With PET-OMAD-S (machine-learned potential), we obtain for Nb (Im-3m) (P = 6 GPa) an aggregate compressional wave velocity VP of 4.703 km s⁻¹, a polycrystalline shear wave velocity of 1.665 km s⁻¹ and a θD from elastic constants of 219.6 K. As measured, Nb (Im-3m) at ambient pressure has a longitudinal speed of sound of 5068 m/s, or 5.068 km/s (293 K), a transverse speed of sound of 2092 m/s (293 K) and a Debye temperature of 276 K (calorimetric, limit T to 0 K).

Calculations on A15 V3Ir with PBEsol yield an aggregate compressional wave velocity VP of 6.352 km s⁻¹, a polycrystalline shear wave velocity of 3.491 km s⁻¹ and a θD from elastic constants of 489.9 K. When V3Ir (Pm-3n) is measured, the Debye temperature is 445 K (calorimetric, specific heat).

Calculations on Hf2CN (P4/mmm) with PBEsol yield an aggregate compressional wave velocity VP of 6.398 km s⁻¹, a polycrystalline shear wave velocity of 3.929 km s⁻¹ and a θD from elastic constants of 567.7 K.

Calculations on AuIn2 (Fm-3m) (P = 4 GPa) with PET-OMAD-S (machine-learned potential) yield an aggregate compressional wave velocity VP of 3.306 km s⁻¹, a polycrystalline shear wave velocity of 1.356 km s⁻¹ and a θD from elastic constants of 162.8 K. Experiment gives AuIn2 (CaF2 type, Fm-3m) at ambient pressure a Debye temperature of 187 K (calorimetric, extrapolated to 0 K).

Calculations on Ti2VB6 (R-3m) with PBEsol yield an aggregate compressional wave velocity VP of 11.39 km s⁻¹, a polycrystalline shear wave velocity of 7.364 km s⁻¹ and a θD from elastic constants of 1197 K.

With PET-OMAD-S (machine-learned potential), we obtain for TiMo (Pm-3m) an aggregate compressional wave velocity VP of 4.855 km s⁻¹, a polycrystalline shear wave velocity of 1.497 km s⁻¹ and a θD from elastic constants of 204.6 K.

Calculations on RhAl3 (Pm-3m) with PET-OMat-S (machine-learned potential) yield an aggregate compressional wave velocity VP of 6.264 km s⁻¹, a polycrystalline shear wave velocity of 3.108 km s⁻¹ and a θD from elastic constants of 425.7 K.

Calculations on CdO (Fm-3m) with PBEsol yield an aggregate compressional wave velocity VP of 5.089 km s⁻¹, a polycrystalline shear wave velocity of 2.450 km s⁻¹ and a θD from elastic constants of 348.5 K. In the lab, it shows a Debye temperature of 415 K (cubic).

Calculations on rock-salt AgBr (Fm-3m) with GFN1-xTB (tight binding) yield an aggregate compressional wave velocity VP of 3.341 km s⁻¹, a polycrystalline shear wave velocity of 1.322 km s⁻¹ and a θD from elastic constants of 152.2 K. Experimentally, AgBr (Fm-3m) has a longitudinal speed of sound of 3.06 km/s (low temperature, LA phonon velocity near zone centre) and a Debye temperature of 140 K (calorimetric, Debye fit near T = 0.3 theta).

With PBEsol, we obtain for Ta2VB6 (R-3m) an aggregate compressional wave velocity VP of 7.718 km s⁻¹, a polycrystalline shear wave velocity of 4.678 km s⁻¹ and a θD from elastic constants of 749.8 K.

With PET-OMAD-S (machine-learned potential), we obtain for TcSi (P213) an aggregate compressional wave velocity VP of 6.780 km s⁻¹, a polycrystalline shear wave velocity of 3.578 km s⁻¹ and a θD from elastic constants of 503.8 K.

Calculations on L12 AuAg3 (Pm-3m) with PET-OMAD-S (machine-learned potential) yield an aggregate compressional wave velocity VP of 3.705 km s⁻¹, a polycrystalline shear wave velocity of 1.790 km s⁻¹ and a θD from elastic constants of 234.6 K.